Computed values

1. yttrium carbide YC2 (C2/m): r2SCAN with the coupling to phonons electronic specific heat coefficient γ calculated with r2SCAN 0.71 mJ/(mol K²); vs experimental value: YC2 (I4/mmm): Sommerfeld coefficient 2.79 mJ/(mol K²) (by heat capacity)
2. rock-salt NbC (Fm-3m): r2SCAN with the coupling to phonons electronic specific heat coefficient γ calculated with r2SCAN 3.30 mJ/(mol K²); vs experimental value: Sommerfeld coefficient 2.84 mJ/(mol K²) (nearly stoichiometric composition)
3. lanthanum copper antimonide LaCuSb2 (P4/nmm): r2SCAN with the coupling to phonons electronic specific heat coefficient γ calculated with r2SCAN 5.78 mJ/(mol K²); vs experimental value: Sommerfeld coefficient 4.64 mJ/(mol K²) (by relaxation calorimetry, on a single crystal)
4. Pb (Fm-3m), mu star: 0.09: r2SCAN, with the coupling to phonons electronic specific heat coefficient γ calculated with r2SCAN 3.06 mJ/(mol K²); vs experimental value: Sommerfeld coefficient 3 mJ/(mol K²) (from critical-field curve, assuming parabolic law, critical magnetic field)